Reported measurements

formula, source, volume of the conventional unit cell
"LiOsO3 (R3c, hexagonal axes, 30 atoms per cell, 10 K, neutron powder diffraction)", measured, "291.9 Å³, or 9.73 Å³ per atom"
"Si (Fd-3m, 8 atoms per cell, single crystal, 298.3 K)", measured, "160.1 Å³, or 20.01 Å³ per atom"
"MnSiO3 (tetragonal garnet, I41/a, Z = 32, X-ray diffraction)", measured, "1613 Å³, or 10.08 Å³ per atom"
"CuH2SeO5 (P-1, Z = 2, diffraction)", measured, "192.1 Å³, or 10.67 Å³ per atom"
"MoSe2 (3R, R3m, hexagonal axes, 9 atoms per cell)", measured, "182 Å³, or 20.22 Å³ per atom"
"C12H8AgClN2 (C2, Z = 2, 296 K, diffraction)", measured, "531.8 Å³, or 11.08 Å³ per atom"
"Mg3Hg (Na3As type, P63/mmc, Z = 2)", measured, "177.6 Å³, or 22.21 Å³ per atom"
"Y(MnSn)6 (P6/mmm, 13 atoms per cell)", measured, "240.2 Å³, or 18.48 Å³ per atom"
"Tl (α, A3, P63/mmc, 2 atoms per cell)", measured, "57.17 Å³, or 28.58 Å³ per atom"
"FeF3 (VF3 type, R-3c, hexagonal axes, 24 atoms per cell)", measured, "311.9 Å³, or 13.00 Å³ per atom"
"MoS2 (3R, R3m, hexagonal axes, 9 atoms per cell, single crystal)", measured, "159.2 Å³, or 17.68 Å³ per atom"
"NdB6 (CaB6 type (D2_1), Pm-3m, 7 atoms per cell)", measured, "69.93 Å³, or 9.99 Å³ per atom"